Calculated properties

zinc-blende HgSe (space group F-43m), at 4 GPa by DFT-PBEsol => Voigt–Reuss–Hill shear modulus 11.20 GPa, VRH-averaged elastic modulus E 31.91 GPa, c11 77.85 GPa, c12 67.16 GPa, c44 18.28 GPa, Poisson's ratio (Hill) 0.425 [lab value: HgSe (F-43m) at ambient pressure: shear modulus 14.8 GPa (isotropic average of measured elastic constants), C11 61 GPa (300 K), C12 46.4 GPa (ultrasonic), Poisson's ratio 0.361 (isotropic average of measured elastic constants); HgSe (cubic, F-43m) at ambient pressure: C44 22 GPa]